Calculated properties

formula & symmetry & case & experimental value & method & remark & result \\
\hline
TlCs$_{2}$AsF$_{6}$ & No. 225 & - & - & r²SCAN & - & mean Bader charge (Cs) 0.92 e; mean Bader charge (Tl) 0.87 e; mean Bader charge (As) 2.01 e; mean Bader charge (F) -0.79 e \\
AgZn2GaSe4 & I-42m & - & - & r2SCAN + SOC & - & undoped Seebeck coefficient (900 K) -519 μV/K \\
GaAu$_{4}$Mg$_{2}$ & No. 12 & - & - & r²SCAN & - & plasma frequency 6.38 eV; rms Fermi velocity 10.2 ×10⁵ m/s; resistivity times mean free path 13.0 ×10⁻¹⁶ Ω m²; lowest plasma frequency 5.39 eV; highest plasma frequency 7.24 eV; resistivity times mean free path along best axis 10.5 ×10⁻¹⁶ Ω m² \\
Ga$_{2}$(SeO$_{3}$)$_{3}$ (gallium(III) selenite) & No. 176 & - & - & r2SCAN shifted to the HSE06 gap & - & refractive index at long wavelengths 1.70; electronic permittivity 2.88; refractive index at 589 nm 1.72; birefringence at long wavelengths 0.090; birefringence at 589 nm 0.096; Abbe number 39 \\
B4NP2As & Pmm2 & - & - & GGA-PBEsol & - & calculated smallest direct gap 0.187 eV \\
film of Im$\bar{3}$m Na(100) on Pm$\bar{3}$m NbRh$_{3}$(100) & - & - & - & r2SCAN+rVV10 & - & work of separation 1.61 J/m²; shortest distance across 2.83 Å; contact potential -1.98 eV \\
Ti$_{3}$MnMg$_{2}$S$_{8}$ & No. 166 & - & - & r²SCAN & metallic, and in good metals electrons carry most of the heat & bulk over shear modulus 2.94; longitudinal sound speed 6.22 km/s; transverse sound speed 3.01 km/s; mean sound speed 3.38 km/s; Debye temperature 371 K; minimum lattice thermal conductivity 0.93 W/(m K) \\
ScAgCaS$_{3}$ & No. 11 & vacancy on the S sublattice, Wyckoff 2e, fractional coordinates (0.69, 0.25, 0.96), defect formation energy minimized over allowed chemical potentials & - & r2SCAN with HSE06 band edges & further charges may be stable; From another starting structure this defect rearranged the whole cell, so a lower form exists, its energies are upper limits, and its levels may be wrong & formation energy with Fermi level at valence band top (charge +2) 0.58 eV; formation energy with Fermi level at valence band top (charge +1) 0.90 eV; formation energy with Fermi level at valence band top (charge 0) 1.04 eV \\
Zn$_{2}$Pb$_{3}$Se$_{5}$ & No. 160 & +2% biaxial strain parallel to (0001) & - & r2SCAN+rVV10 & without LO-TO splitting & highest zone-center phonon frequency 241 cm-1 \\
LiS$_{2}$ & No. 14 & - & - & GGA-PBEsol & - & lowest optical phonon at the zone centre (negative if imaginary) -88.63 cm⁻¹ \\
C17H15NO4 & P1 & - & - & r2SCAN+rVV10 & - & shear modulus 4.5 GPa; Young's modulus 12.1 GPa; Poisson ratio 0.35; density 1.46 g/cm³; hydrostatic bulk modulus 12.4 GPa; universal anisotropy index 3.7 \\
NiCu$_{5}$Sc$_{2}$Ge & No. 8 & - & - & GGA-PBEsol & - & volume 14 Å³/atom \\
AgTa4S8 & P63/mmc & - & - & r²SCAN & - & width of hyperbolic range 0.00 eV; mean interband ε2 from 800 to 2500 nm 7.0 \\
Cr5O12 & Pbcn & - & - & r2SCAN+U & - & largest atomic moment 2.33 μB; magnetisation 0.00 T; lead of parallel spins over the best other order -12 meV per magnetic atom \\
Mg$_{4}$Se$_{2}$I$_{3}$Br & No. 8 & - & - & rVV10 & doubtful & mean electron effective mass 0.38 m_e \\
cesium magnesium bromide & P6$_{3}$/mmc & - & - & r2SCAN+rVV10 & - & mean electron effective mass 0.32 m_e \\
CdMoTeO$_{6}$ (cadmium telluromolybdate) & No. 113 & structure from r2SCAN with the rVV10 vdW correction & band gap 3.59 eV (tetragonal) & G0W0@r2SCAN, plus r2SCAN's shift by spin-orbit coupling & - & calculated band gap 5.0 eV \\
TiCo2IrSi5 & P3m1 & -0.5% biaxial strain in the (0001) plane & - & r²SCAN & - & volume 14 Å³/atom \\
InAsS$_{3}$ & No. 36 & - & - & HSE06 + SOC & - & undoped conductivity over relaxation time (a, 900 K) 0.0028 ×10¹⁸ per Ω m s; undoped conductivity over relaxation time (b, 900 K) 0.00029 ×10¹⁸ per Ω m s; undoped conductivity over relaxation time (c, 900 K) 0.00043 ×10¹⁸ per Ω m s \\
Cu$_{2}$Ni$_{5}$V & No. 139 & +2.4% biaxial strain parallel to (001) & - & HSE & - & density of states within about 0.2 eV of the Fermi level 0.308 states/eV per atom \\
Ca$_{3}$Sr$_{4}$ & No. 71 & - & - & r²SCAN & - & plasma frequency 1.73 eV; rms Fermi velocity 3.55 ×10⁵ m/s; resistivity times mean free path 69.7 ×10⁻¹⁶ Ω m²; lowest plasma frequency 1.66 eV; highest plasma frequency 1.76 eV; resistivity times mean free path along best axis 60.7 ×10⁻¹⁶ Ω m² \\
C$_{12}$H$_{10}$Cu$_{3}$N$_{36}$O$_{2}$ & No. 2 & - & - & HSE & - & calculated least direct gap 3.25 eV \\
BaPr$_2$CuO$_5$ & #127 & at 300 K & - & r²SCAN & - & frequency below which heat is carried in 100 nm grains (50%) 91 cm-1; frequency below which heat is carried in 100 nm grains (90%) 313 cm-1 \\
Bi$_{2}$AlGa & No. 122 & - & - & DFT-LDA & doubtful: it includes the strain energy of another functional's geometry & formation energy 0.1 eV/atom \\
NiSr$_{2}$ & No. 62 & - & - & r2SCAN+rVV10 & - & states at the Fermi level 0.60 per eV per atom \\
BaTb2PdO5 & P4/mbm & - & - & r²SCAN & - & elastic constant (C11) 222 GPa; elastic constant (C12) 121 GPa; elastic constant (C13) 88.7 GPa; elastic constant (C33) 295 GPa; elastic constant (C44) 64.9 GPa; elastic constant (C66) 83.1 GPa \\
M'-yttrium orthotantalate & - & native Y interstitial, at the allowed chemical potentials that minimize its formation energy & - & r2SCAN with HSE06 band edges & - & formation energy with Fermi level at valence band top (charge +3) -5.68 eV; formation energy with Fermi level at valence band top (charge +2) -2.07 eV; formation energy with Fermi level at valence band top (charge +1) 2.05 eV; formation energy with Fermi level at valence band top (charge 0) 6.72 eV \\
PtNiV & No. 47 & - & - & r²SCAN & - & permittivity at 633 nm (ε1) 6.9; permittivity at 633 nm (ε2) 44 \\
film of P4$_{2}$/mnm IrO$_{2}$(110) on Fm$\bar{3}$m Au(100) & - & - & - & r2SCAN+rVV10 & - & work of separation 1.66 J/m²; shortest distance across 2.14 Å; contact potential 0.944 eV \\
Ni$_{2}$TeSe$_{6}$ & No. 162 & - & - & HSE & doubtful: it includes the strain energy of another functional's geometry & formation energy -0.1 eV/atom \\
graphite (C) & P63/mmc & +2.4% shear strain between [11-20] and [0001] & - & rVV10 & - & lowest optical phonon at the zone centre (negative if imaginary) 44.39 cm⁻¹ \\
MgZn3O4 & Pmn21 & - & Mg0.25Zn0.75O (alloy, wurtzite, P63mc): band gap 3.8 eV (film, 300 K, optical absorption) & HSE & - & calculated band gap 3.2 eV \\